First-principles data

Crystal & Symmetry & Case & Method & Result & observed \\
\hline
GeSb₂Te₄(0001) (R-3m) with a FeNi(101) (P4/mmm) overlayer & - & - & r2SCAN+rVV10 & shortest interatomic distance across the interface 2.58 Å & - \\
gamma-Ni₂SiO₄ & - & - & hybrid DFT (HSE06) & mean atomic volume 9 Å³ per atom & volume 9.30 Å³/atom (296 K, diffraction) \\
AuTi₅ & No. 65 & - & DFT (r2SCAN) & mean atomic volume 17 Å³ per atom & - \\
HfSe₂(0001) (P-3m1) with a BAs(110) (F-43m) overlayer & - & - & r2SCAN+rVV10 & work of interfacial separation 0.29 J m-2; shortest interatomic distance across the interface 3.55 Å; interface dipole Δ -0.05 eV & - \\
AuCu₂F₆ & No. 15 & - & DFT (r2SCAN) & hole effective mass m_h* at 17° from [001] 21 m0 & - \\
CsBBr₃ & No. 58 & - & r2SCAN+rVV10 & principal component of the electric field gradient at the cesium site 1.91 ×10²¹ V/m²; quadrupole asymmetry parameter for cesium 0.62; abs(C_Q) for Cs 0.159 MHz; highest NQR transition frequency for Cs 0.033 MHz; principal component of the electric field gradient at the boron site -2.35 ×10²¹ V/m²; quadrupole asymmetry parameter for boron 0.01 & - \\
wurtzite AlN & P63mc & interstitial H next to interstitial N & DFT (r2SCAN) & metastable (0/-) defect level above the top of the valence band 4.68 eV; metastable (-/2-) defect level above the top of the valence band 2.86 eV & - \\
Ru(10-11)/ML HfS₂ junction & - & - & r2SCAN+rVV10 & unrelaxed interfacial cleavage energy 1.809 J m-2; interlayer spacing at the contact 1.905 Å; contact work function 5.055 eV; vacuum level shift on adding the 2D layer 0.031 eV & - \\